DFT results

SrGeO3 (Pm-3m); r²SCAN; bulk modulus B: 192 GPa; vs measured: bulk modulus 194 GPa (powder X-ray diffraction in a diamond anvil cell)
K2MgZn2Se4 (C2/m); r2SCAN+rVV10; bulk modulus B: 34 GPa
PdIn$_{2}$ (Fm$\bar{3}$m); r2SCAN+rVV10; bulk modulus B: 96 GPa
Sc$_{3}$ON$_{2}$ (Immm); r²SCAN; bulk modulus B: 206 GPa
BaNiSi2 (Pmmn); r²SCAN; bulk modulus B: 71 GPa
orthorhombic calcium titanium oxide; r²SCAN; bulk modulus B: 191 GPa; vs measured: bulk modulus 181 GPa (orthorhombic perovskite, 300 K, high-pressure XRD equation of state)
ScNi$_{4}$Pt (F$\bar{4}$3m); r²SCAN; bulk modulus B: 193 GPa
LiV$_{2}$O$_{5}$ (Pmn2$_{1}$); r2SCAN+U; bulk modulus B: 62 GPa
ZrSb$_{2}$O$_{7}$ (C2/c); r²SCAN; bulk modulus B: 163 GPa
NiPd$_{3}$Al$_{4}$ (P4/mmm); r²SCAN; bulk modulus B: 173 GPa
YIn$_{4}$ (Imma); r²SCAN; bulk modulus B: 56 GPa
SnGeTiO6 (P312); rigid-ion Morse (force field); bulk modulus B: 224 GPa
manganese bismuth telluride (R$\bar{3}$m); optB86b-vdW; bulk modulus B: 33 GPa
Cd$_{3}$MgS$_{2}$Te$_{2}$ (R3m); PET-OMAD-S (machine-learned potential); bulk modulus B: 46 GPa
CuIn2PS2 (I-4m2); r²SCAN; bulk modulus B: 71 GPa
C13H22O (P21); r2SCAN+rVV10; bulk modulus B: 9 GPa